Measured properties

- Ba2NiUO6 (Fm-3m, Z = 4, experimental value quoted from Galasso): volume of the conventional unit cell (measured) 579.3 Å³
- YbC6 (P63/mmc, Z = 2, first-stage graphite intercalation compound, X-ray diffraction): volume of the conventional unit cell (measured) 147.8 Å³
- MgGeO3 (ilmenite, R-3, hexagonal axes, Z = 6, 40 K, X-ray powder diffraction): volume of the conventional unit cell (measured) 289.1 Å³
- NiPtSi (alloy, P-62m, 9 atoms per cell, powder XRD): volume of the conventional unit cell (measured) 114.7 Å³
- Cu12As4S13 (tennantite, I-43m, 58 atoms per cell, natural mineral with minor Sb, X-ray powder diffraction): volume of the conventional unit cell (measured) 1065 Å³
- EuGaGe (P63/mmc, Z = 4, 292 K, diffraction): volume of the conventional unit cell (measured) 284.2 Å³
- Cu3Se2 (P-421m, Z = 2, diffraction): volume of the conventional unit cell (measured) 175.4 Å³
- Gd3OsO7 (Cmcm, Z = 4, diffraction): volume of the conventional unit cell (measured) 586.6 Å³
- NaNbO3 (Pm-3m, Z = 1, diffraction): volume of the conventional unit cell (measured) 58.86 Å³
- NpSeO (P4/nmm, 6 atoms per cell, 100 K, diffraction): volume of the conventional unit cell (measured) 103.8 Å³
- Ba3NaRuO6 (R-3c, hexagonal axes, 66 atoms per cell, diffraction): volume of the conventional unit cell (measured) 1050 Å³
- SnH6CI3N3 (P63/m, Z = 6, 293 K, diffraction): volume of the conventional unit cell (measured) 1625 Å³
- K5AgN2O4 (Pbam, Z = 2, diffraction): volume of the conventional unit cell (measured) 537.9 Å³
- Nb3Sn (Pm-3n, Z = 2): volume of the conventional unit cell (measured) 148 Å³
- LuSi2 (P6/mmm, Z = 1, diffraction): volume of the conventional unit cell (measured) 48.94 Å³
- K2BiI5O15 (Aem2, 92 atoms per cell, 298 K, diffraction): volume of the conventional unit cell (measured) 1562 Å³
- K2SiF6 (Fm-3m, Z = 4, diffraction): volume of the conventional unit cell (measured) 520.9 Å³
- Mg3Dy (BiF3 type, Fm-3m, 16 atoms per cell): volume of the conventional unit cell (measured) 388.4 Å³
- ThC (NaCl type, Fm-3m, Z = 4): volume of the conventional unit cell (measured) 152.1 Å³
- Ag3CuS2 (I41/amd, 48 atoms per cell, powder XRD): volume of the conventional unit cell (measured) 877.9 Å³
- C10H10Br8N2Sn (P-1, 31 atoms per cell, 293 K, diffraction): volume of the conventional unit cell (measured) 516.4 Å³
- TlBiSe2 (rhombohedral, R-3m, 12 atoms per cell, hexagonal axes): volume of the conventional unit cell (measured) 347.7 Å³
- BaTiO3 (Pm-3m, 5 atoms per cell, diffraction): volume of the conventional unit cell (measured) 64.29 Å³
- LiBi (tetragonal, P4/mmm, 2 atoms per cell): volume of the conventional unit cell (measured) 48.28 Å³